Simulation summary

half-Heusler NiLuSb (space group No. 216) by DFT (PBEsol) -> incompressibility 107 GPa
CrB-type NiZr (1 1 0), 9.4 Å film by PW91 -> electronic density of states near the Fermi level (within about 0.2 eV) 0.818 states/eV per atom
ZnSe, -0.75% biaxial strain in the (001) plane by PET-MAD-S 1.6 (machine-learned potential) -> directionally averaged lattice thermal conductivity κ_L at 300 K 22.01 W/m-K, κ_ph(300 K) perpendicular to the c axis 21.64 W/m-K, lattice thermal conductivity parallel to c (300 K) 22.75 W/m-K, Tr(κ_L)/3 at 300 K with zero isotopic mass variance 23.41 W/m-K [experiment: unstrained ZnSe (F-43m): thermal conductivity = 18 W/(m K) (polycrystal, CVD); unstrained ZnSe (cubic, F-43m): thermal conductivity = 18 W/(m K) (single crystal)]
VCoTl2Cl6 (space group No. 225) by r²SCAN+U -> crystal density 5.02 g/cm3, energy above the convex hull of competing phases 36 meV per atom
ZnNaP (space group No. 194) by HSE06 hybrid DFT -> computed minimum vertical gap between the valence and conduction bands 2.03 eV
Ca2GaSeBr5 (space group P3m1) by r²SCAN+rVV10 (remark: or more) -> m*_e along the heaviest axis 50 m_e, hole effective mass in the heaviest direction 50 m_e
Co4Fe3Si (space group No. 139) by r2SCAN meta-GGA -> average volume per atom 11.2 Å³/atom
RhLaH3 (space group No. 221) by r2SCAN meta-GGA -> ρ(300 K) 18.1 μΩ-cm
rhombohedral NbNaO3 (space group No. 161) by HSE06 hybrid DFT -> average volume per atom 11.9 Å³/atom [experiment: volume = 11.93 Å³/atom (84 K, diffraction)]
TiGeO4 (space group Pmn21) by HSE06 hybrid DFT -> computed band gap 3.31 eV
CuNiHfSi2 (space group No. 129) by r2SCAN meta-GGA -> average volume per atom 13.7 Å³/atom
SnAuAg (space group No. 139), -1.5% uniaxial strain along [110] by r2SCAN meta-GGA -> electronic density of states near the Fermi level (within about 0.2 eV) 0.330 states/eV per atom